SiSeS [I41/a, No. 88]
functional: r2SCAN
crystallographic density D_x: 1.87 g/cm^3
cohesive energy per atom: 4.00 eV per atom
experimental value: SiSeS (phase not stated): density = 2.63 g/cm³ (orthorhombic, shock-synthesised)

monoclinic As2Se3(010) with an orthorhombic CuTe(001) overlayer
functional: r²SCAN+rVV10
remark: this method failed a lab check: work of separation
work of interfacial separation: 0.268 J m-2

Sr2Al2SiO7 [P21, No. 4], (100) facet
functional: r2SCAN
specific surface energy: 1.2 J m-2

BaEr2NiO5 [Immm, No. 71]
functional: r²SCAN+U shifted to the HSE06 gap
n_a(589 nm): 2.05
index of refraction for b-polarized light (589 nm): 2.04
index of refraction along c at a wavelength of 589 nm: 2.07

Li4BiScO6 [C2]
functional: r2SCAN
effective mass of conduction electrons along a direction inclined 9° to the reciprocal lattice vector a*: 0.64 mₑ
m_e*[010]: 0.67 mₑ
electron effective mass along a direction 9° from [001]: 1.2 mₑ

stannite Ag2CdGeSe4, vacant cadmium site (Va_Cd), at the allowed chemical potentials that minimize its formation energy
functional: r²SCAN+rVV10 with HSE06 band edges
defect formation energy E^f for a mid-gap Fermi level: 1.04 eV

ZrFeCo4 [F-43m, No. 216], platinum replacing iron (Pt_Fe), site fraction 1/4
functional: HISS
DOS within ~0.4 eV of E_F: 0.323 states/eV per atom
spin polarisation near the Fermi level: -10.72 %
M_tot per cell: 37.83 μB
max. atomic spin moment m_s: 3.428 μB

gehlenite dicalcium aluminosilicate
functional: r2SCAN
average volume per atom: 12 A^3/atom
experimental value: volume = 12.57 Å³/atom (diffraction)

NaTl2TmF6 [C2/m, No. 12]
functional: r2SCAN
conduction-band density-of-states effective mass: 0.55 mₑ
conduction band effective density of states N_c at room temperature: 1e+19 cm⁻³
energy difference between the first and second conduction bands: 1.21 eV

MgCd4O5 [I4/m], -1% biaxial strain in the (100) plane
functional: HSE06
computed E_g^dir: 2.665 eV
ΔE vs. the undeformed cell: 1.716 meV/atom
mean in-plane stress σ_∥ (positive = tensile): -2.259 GPa

CsRbRhF6 [P3m1, No. 156]
functional: r2SCAN
in-plane (ab) hole effective mass: 21 mₑ

AgIrI4 [C2/m, No. 12]
functional: r²SCAN+rVV10
m_e*[010]: 0.40 mₑ
conduction-band effective mass at 8° from the a axis: 2.6 mₑ
m_e* at 8° from the ab-plane normal: 11 mₑ

TaMo3 [Immm, No. 71], (112) facet
functional: r2SCAN
specific surface energy: 3.0 J m-2

SrAgBi [Pnma]
functional: r²SCAN+rVV10
DOS at the Fermi level: 0.009 per eV per atom

Ba3SiS5 [I4/mcm]
functional: r²SCAN+rVV10
electron mass m* in the basal (ab) plane: 1.6 mₑ
electron effective mass along c: 0.87 mₑ

GeO2 [I4/m]
functional: PBEsol
E_form: -1.7 eV per atom
experimental value: GeO2 (phase not stated): formation enthalpy = -580 kJ/mol (298 K)